Computed values

orthorhombic IrGeP in Pmn21, No. 31 was studied in GAM (remark: without LO-TO splitting), where its ω_max(Γ) equals 446 cm^-1. rhombohedral ordered SnS0.25Se0.25Te0.5 in R-3m, No. 166 (pressure: 6 GPa) was studied in PBEsol (remark: without LO-TO splitting), where its ω_max(Γ) equals 215 cm^-1. orthorhombic ordered NaIn0.5Ga0.5H2 in Amm2, No. 38 (+0.8% uniaxial strain parallel to [001]) was studied in PBEsol (remark: without LO-TO splitting), where its ω_max(Γ) equals 1614 cm^-1. PbHgSTe in Pmm2 (on the lattice of CdHgSTe) was studied in PET-OMAD-S (machine-learned potential) (remark: without LO-TO splitting), where its ω_max(Γ) equals 294 cm^-1. orthorhombic Sr2Ta2O7 in Cmcm, No. 63 (+3.38% shear, axes [100] and [001]) was studied in PBEsol (remark: without LO-TO splitting), where its ω_max(Γ) equals 865 cm^-1. keutschite (AgCu2AsS4) was studied in PBEsol (remark: without LO-TO splitting), where its ω_max(Γ) equals 335 cm^-1. orthorhombic CsMg3ZnNAs2 in Pmm2, No. 25 was studied in PET-OMat-S (machine-learned potential) (remark: without LO-TO splitting), where its ω_max(Γ) equals 374 cm^-1. Experimentally, PbO2 (P42/mnm) at ambient pressure has a highest zone-centre phonon of 653 cm⁻¹ (Raman). Within r2SCAN, orthorhombic PbO2 in Pnnm, No. 58 (pressure: 4.5 GPa) (remark: without LO-TO splitting) is found to have an ω_max(Γ) of 667 cm^-1.